## C$_{16}$H$_{12}$K$_{2}$N$_{4}$O$_{22}$U [P$\bar{1}$]
r2SCAN+U results
shortest O–H distance: 0.98 Å
shortest C–O distance: 1.22 Å
shortest C–N distance: 1.33 Å
shortest U–O distance: 1.77 Å
shortest K–O distance: 2.75 Å

## MnRbI$_{2}$Br [I4cm]
r2SCAN+U+rVV10 results
shortest Mn–Br distance: 2.52 Å
shortest Mn–I distance: 2.86 Å
shortest Rb–I distance: 3.67 Å

## Li$_{3}$Pd$_{4}$Sb (lithium palladium antimonide) [I4/mmm]
r2SCAN meta-GGA results
electric field gradient (EFG) V$_{zz}$ at palladium nuclei: -1.88 ×10²¹ V/m²
Pd quadrupolar asymmetry parameter η$_{Q}$: 0.43
Pd NQCC (absolute value): 30.1 MHz
highest ν$_{NQR}$(Pd): 8.72 MHz
electric field gradient (EFG) V$_{zz}$ at antimony nuclei: 5.37 ×10²¹ V/m²
Sb quadrupolar asymmetry parameter η$_{Q}$: 0.00

## Sr$_{2}$AgPtO$_{6}$ (strontium silver platinum oxide) [P2$_{1}$/c]
r2SCAN meta-GGA results
ρλ along the worst axis: 70.0 ×10⁻¹⁶ Ω m²
spin polarization P of the electric current: -100 %

## F$\bar{4}$3m CdS(100) on a F$\bar{4}$3m InAs(100) substrate, lattice match 4
r2SCAN+rVV10 with dielectric-dependent hybrid r2SCAN band edges results
remark: this method missed its lab check
conduction band offset of CdS with respect to InAs: 1.05 eV

## trinickel tetraselenide (Ni$_{3}$Se$_{4}$) [R$\bar{3}$m]
r2SCAN+rVV10 results
formation energy: -0.28 eV atom⁻¹

## BiSiTe3 [P-31m]
r2SCAN+rVV10 with HSE06 band edges results
p-type doping limit above the VBM: -0.33 eV
n-type doping limit below the CBM: 0.21 eV

## P2$_{1}$/m HfS$_{3}$(001) on a F$\bar{4}$3m GaAs(110) substrate
r2SCAN+rVV10 with HSE06 band edges results
valence band offset of HfS$_{3}$ with respect to GaAs: -1.24 eV
conduction band offset of HfS$_{3}$ with respect to GaAs: -0.611 eV

## pirquitasite (silver zinc tin sulfide) [I$\bar{4}$]
AM05 results
calculated direct gap E$_{g}$,dir: 0.471 eV

## Ca$_{2}$PdH$_{6}$ (calcium palladium hydride) [I4/mmm]
r2SCAN meta-GGA results
electric field gradient (EFG) V$_{zz}$ at calcium nuclei: 0.36 ×10²¹ V/m²
Ca quadrupolar asymmetry parameter η$_{Q}$: 0.00
Ca NQCC (absolute value): 0.352 MHz
highest ν$_{NQR}$(Ca): 0.075 MHz
electric field gradient (EFG) V$_{zz}$ at palladium nuclei: -8.34 ×10²¹ V/m²
Pd quadrupolar asymmetry parameter η$_{Q}$: 0.00

## barium pyroarsenate (Ba$_{2}$As$_{2}$O$_{7}$) [P$\bar{1}$]
r2SCAN meta-GGA results
ΔE(VB1–VB2): 0.03 eV

## HfSi$_{2}$GeSe$_{8}$ [Cmm2]
MACE-MPA-0 (machine-learned potential) results
remark: without LO-TO splitting
highest optical phonon frequency at Γ: 261 cm-1

## Zn$_{2}$FeIrO$_{6}$ (zinc iron iridium oxide) [P2$_{1}$/c]
r2SCAN+U results
Zn 3d partial density of states at the Fermi level per eV per Zn atom: 0.008
Fe 3d partial density of states at the Fermi level per eV per Fe atom: 0.014
Ir 5d partial density of states at the Fermi level per eV per Ir atom: 0.58
O 2p partial density of states at the Fermi level per eV per O atom: 0.074

## hexagonal GaInO$_{3}$
r2SCAN meta-GGA results
cell volume per atom: 11.6 Å³/atom
expt.: volume = 11.42 Å³/atom (diffraction)

## Hf$_{4}$ZnInC$_{2}$ (hafnium zinc indium carbide) [P$\bar{6}$m2]
r2SCAN meta-GGA results
hyperbolic bandwidth: 0.00 eV
average interband ε₂ between 800 and 2500 nm: 25

## rubidium trimolybdate (Rb$_{2}$Mo$_{3}$O$_{10}$) [C2/c]
r2SCAN meta-GGA results
bulk modulus B: 23 GPa

## ZnCoF$_{4}$ (zinc cobalt fluoride) [C2/c]
r2SCAN+U results
average atomic basin volume of zinc from Bader analysis: 8.7 Å³
average atomic basin volume of cobalt from Bader analysis: 9.6 Å³
average atomic basin volume of fluorine from Bader analysis: 11.8 Å³

## Sc3NiRu2In3 [P-62m]
r2SCAN meta-GGA results
unscreened plasma energy of the conduction electrons: 3.42 eV
minimum unscreened plasma energy over polarizations: 2.92 eV
first (lowest) plasmon energy: 13.06 eV
solar absorptance at zero transmittance: 40 %
daylight transmittance of a 10 nm film: 26 %
hyperbolic bandwidth: 0.00 eV

## AuRb$_{4}$H$_{2}$F [P2/m]
r2SCAN+rVV10 results
formation energy: -0.85 eV atom⁻¹

## Fm$\bar{3}$m PrN(100) contacted by Fm$\bar{3}$m Cu(100)
r2SCAN+rVV10 with HSE06 band edges results
remark: this method failed a lab check: a barrier's change between two metals on one substrate; 4f levels left out
n-type SBH: -0.361 eV
p-type SBH: 0.779 eV

## La$_{5}$Sn$_{2}$O$_{12}$ (lanthanum tin oxide) [C2/m], 119Sn Mössbauer resonance
r2SCAN meta-GGA results
δ(Sn) relative to CaSnO$_{3}$ or SnO$_{2}$: 0.19 mm/s
quadrupole splitting (QS) at the Sn site: -0.55 mm/s
electric field gradient (EFG) V$_{zz}$ at tin nuclei: 6.11 ×10²¹ V/m²
Sn quadrupolar asymmetry parameter η$_{Q}$: 0.69

## MnCoPtGa [F-43m]
r2SCAN meta-GGA results
local magnetic moment on Mn: 3.62 μB
local magnetic moment on Co: 1.51 μB
local magnetic moment on Pt: 0.22 μB
local magnetic moment on Ga: -0.07 μB

## ZnAg$_{2}$GeTe$_{4}$ [I$\bar{4}$2m], Br$_{Te}$, sublattice concentration 1/16
r2SCAN meta-GGA results
substitution energy: -0.33 eV

## zinc-blende mercury selenide, hole transport
r2SCAN+SOC results
remark: The undoped crystal's own electrons and holes change the coefficient by 10 μV/K or more up to 10¹⁹ per cm³ at 300 K, up to 10²⁰ at 600 K and up to 10²⁰ at 900 K, and the second set's often at heavier doping and lower temperature too. Those values, of which some even have their sign reversed, hang on the overlap, and on giving electrons and holes the same relaxation time. r2SCAN can close a real gap. HSE06 gives these bands no gap
peak τ-scaled power factor σS²/τ at 300 K under the constraint abs(S) ≥ 100 μV K⁻¹: 5.8 ×10¹⁰ W/(m K² s)
peak τ-scaled power factor σS²/τ at 600 K under the constraint abs(S) ≥ 100 μV K⁻¹: 29 ×10¹⁰ W/(m K² s)

## Cu$_{2}$MoO$_{3}$ (copper molybdenum oxide) [P4mm]
r2SCAN meta-GGA results
cell volume per atom: 13.2 Å³/atom

## NaEuTl2 [Fm-3m]
r2SCAN meta-GGA results
reflectivity at 450 nm: 59 %
reflectivity at 550 nm: 71 %
reflectivity at 633 nm: 75 %
reflectivity at 650 nm: 76 %

## TlPd$_{2}$Se$_{3}$ (thallium palladium selenide) [P$\bar{3}$m1]
r2SCAN meta-GGA results
density ρ: 7.66 g/cc
decomposition energy (negative if stable): -44 meV per atom
cohesive energy (E$_{coh}$): 3.43 eV atom⁻¹

## O3-RhNaO$_{2}$
r2SCAN meta-GGA results
cell volume per atom: 10.7 Å³/atom
expt.: volume = 10.75 Å³/atom (diffraction)

## CaPtGe (calcium platinum germanide) [Pnma]
r2SCAN meta-GGA results
Ca 3d partial density of states at the Fermi level per eV per Ca atom: 0.26
Pt 5d partial density of states at the Fermi level per eV per Pt atom: 0.26
Ge 4s partial density of states at the Fermi level per eV per Ge atom: 0.046
Ge 4p partial density of states at the Fermi level per eV per Ge atom: 0.52

## Al$_{2}$VCl$_{8}$ (aluminum vanadium chloride) [C2/c], at T = 300 K
r2SCAN+U+rVV10 results
frequency ω at which the normalized cumulative κ$_{L}$ of 100 nm grains reaches 50%: 38 cm-1
frequency ω at which the normalized cumulative κ$_{L}$ of 100 nm grains reaches 90%: 188 cm-1

## molybdenum borocarbide (Mo$_{2}$BC) [Cmcm]
r2SCAN meta-GGA results
remark: without LO-TO splitting
highest optical phonon frequency at Γ: 763 cm-1

## K$_{4}$CaU$_{3}$S$_{12}$ (potassium calcium uranium sulfide) [Im$\bar{3}$m]
r2SCAN shifted to the HSE06 gap+SOC results
α at 589 nm (direct transitions only): 23 per μm
ideal solar cell efficiency for a 0.5 μm thick absorber with direct absorption only: 29.6 %